DFT results

According to r2SCAN, Nb3MgLiO9 (No. 9) has a calculated bandgap energy of 3.30 eV. According to optB88-vdW, Rb2KAsF6 (Fm-3m) (on the lattice of Rb2KInF6) has a directionally averaged hole effective mass (harmonic mean) of 2.098 m_0. At the r²SCAN+U level, TcMn2O4 (No. 74) shows a max. atomic moment of 4.15 Bohr magnetons, a μ_0M_s of 0.97 T and an energy of the lowest non-ferromagnetic order relative to the ferromagnetic state of -123.9 meV per magnetic atom. At the PET-OMAD-S (machine-learned potential) level, TiW2 (I4/mmm) shows a softest optical mode frequency at q = 0 (negative if unstable) of 163.5 1/cm. According to r2SCAN, ReWB (No. 127) has a mass density of 17.77 g cm⁻³, a cohesive energy per atom of 7.48 eV/atom and a Fermi-level density of states of 0.47 per eV per atom. According to HSE06, TlMn3AlO8 (R3m) has a calculated bandgap energy of 3.15 eV. At the r²SCAN+U level, Ni3Cu2O8 (No. 166) shows a volume per atom of 10.3 A^3/atom. At the HSE06 level, BaBiO2Br (Cmcm) shows a calculated direct band gap of 4.27 eV, a mass density of 6.47 g cm⁻³ and an energy relative to competing phases of -81 meV per atom. According to r2SCAN, Mn2FeAs (Cmcm) has a max. atomic moment of 3.82 Bohr magnetons, a μ_0M_s of 0.00 T, a modulus of the electron spin polarization P(E_F) of 0.0 % and an energy of the lowest non-ferromagnetic order relative to the ferromagnetic state of -113 meV per magnetic atom. At the r2SCAN level, ScGa5B6O18 (No. 5) shows a mass density of 4.69 g cm⁻³, an energy relative to competing phases of 7 meV per atom and a cohesive energy per atom of 6.04 eV/atom. At the HSE06 level, nitratine (NaNO3) (No. 167) shows a calculated direct band gap of 5.46 eV. According to r2SCAN, Au2CuMg3Ho3 (No. 189) has an E_f of -0.58 eV/atom. Experiment gives unstrained CaF2 (Fm-3m) a band gap of 12.0 eV. At the GW (G0W0 from PBE) level, CaF2 (Fm-3m) (+1% biaxial strain in the (111) plane) shows a calculated bandgap energy of 10.54 eV. According to SCAN, zinc-blende BeSe (F-43m) (-2.4% uniaxial strain along [110]) has a volume per atom of 16.9 A^3/atom. According to PBEsol, Reuss's bound at 300 K, HfTiB4 (P6/mmm) has a Reuss-averaged bulk modulus at room temperature (PBEsol) of 251.9 GPa. As measured, CaS (Fm-3m) at ambient pressure has a volume of 23.03 Å³/atom (diffraction). According to PBE+D3, rocksalt CaS (No. 225) (P = 2 GPa) has a volume per atom of 22.0 A^3/atom. At the r2SCAN level, Cu3PtO4 (P2/c) shows a max. atomic moment of 0.59 Bohr magnetons, a μ_0M_s of 0.00 T and an energy of the lowest non-ferromagnetic order relative to the ferromagnetic state of -25 meV per magnetic atom. According to r2SCAN, Pb3SnTe4 (No. 221) (remark: doubtful: it includes the strain energy of another functional's geometry) has a mixing enthalpy with respect to Fm-3m PbTe and Fm-3m SnTe of 5.347 meV per atom. According to revPBE+D3(BJ)+SOC, B2PSb (No. 160) ((0001) in-plane biaxial strain of +3%, no out-of-plane cell relaxation) has an E(ε) − E(0) of 24.84 meV per atom and an avg. in-plane stress (+ = tension) of 8.678 GPa. At the PBE level, Cu(110) surface (7.5 Å slab) (remark: doubtful) shows a near-Fermi-level density of states (DOS, window half-width ≈ 0.2 eV) of 0.326 states/eV per atom. Experiment gives BaSe (NaCl type, Fm-3m) at ambient pressure a smallest direct gap of 3.66 eV (single crystal, 2 K, direct gap at X point). At the B3PW91 level, rocksalt BaSe (P = 2 GPa) shows a calculated lowest direct band-gap energy E_dir of 3.378 eV. According to PBEsol, NaTaN2 (R-3m) has a softest optical mode frequency at q = 0 (negative if unstable) of 59.56 1/cm. According to r²SCAN+rVV10, SnI2Cl4 (No. 29) has a calculated Kane energy parameter of the lowest vertical band-to-band transition of 0.00 eV. At the r²SCAN+U level, Lu2MnCrO7 (P41) shows an E_f of -2.91 eV/atom. According to PBEsol, NaKTe (No. 129) has an average electronic part of the relative permittivity of 4.375 and a direction-averaged n(0) of 2.092. According to r2SCAN, MnZn4S5 (No. 156) has an E_f of -1.00 eV/atom. At the LDA level, a sheet of Ge2SSe (P21/m) (1 layer) shows an energy of cleavage of 0.52 J m-2. According to HSE06, ordered AgBr0.5Cl0.5 (No. 123) has a calculated bandgap energy of 1.95 eV. According to r2SCAN, MnGeN2 (No. 122) has a volume per atom of 11.7 A^3/atom. At the r2SCAN level, HfRb3F7 (No. 127) shows a volume per atom of 18.8 A^3/atom. According to LDA (VWN), delafossite InCuO2 has a calculated lowest direct band-gap energy E_dir of 0.681 eV. According to HSE06, Ti2LaNaO6 (No. 121) has a volume per atom of 11.4 A^3/atom.